Calculated properties

At the PBEsol+D3(BJ) level, MgZn2Ge3 [Cmmm] shows a volume of 16.6 Å³/atom.
According to TM, PdCdAu2 [#22] has a volume of 16.9 Å³/atom.
At the r²SCAN+rVV10 level, Sc2MoO6 [#150] shows a volume of 11.5 Å³/atom.
At the rVV10 level, Mn3Sn [#194] (6 GPa) shows a volume of 13.5 Å³/atom.
According to r²SCAN, BaHf4N6 [#63] has a volume of 13.5 Å³/atom.
At the r²SCAN level, Pd5Bi3 [#63] shows a volume of 19.3 Å³/atom.
At the PBEsol level, TiTaSb [#139] shows a volume of 19.0 Å³/atom.
At the r²SCAN+rVV10 level, Ag3NbCl8 [#21] shows a volume of 25.4 Å³/atom.
At the r²SCAN level, ordered Mg0.5Zn0.5Se [#156] (ε_[0001] = -1%, uniaxial) shows a volume of 24.4 Å³/atom.
At the PET-OMat-S (machine-learned potential) level, SrCaAu2Zn [#44] shows a volume of 25.2 Å³/atom.
According to r²SCAN, Sc3Pd2Au2 [C2/m] has a volume of 18.1 Å³/atom.
According to r²SCAN, ordered Hf0.5Zr0.5IrSb [#115] has a volume of 21.0 Å³/atom.
At the r²SCAN+rVV10 level, Ba3RuPd4Au4 [P2] shows a volume of 21.0 Å³/atom.
At the r²SCAN+U level, CuV2O6 [P-1] shows a volume of 12.3 Å³/atom.
In experiments on Mn3Si (Fm-3m) at ambient pressure, the volume is 11.67 Å³/atom (diffraction). According to SevenNet-0 (machine-learned potential), Mn3Si (trimanganese silicide) [#223] (6 GPa) has a volume of 10.7 Å³/atom.
According to N12, PbGe3Te4 [#166] has a volume of 27.7 Å³/atom.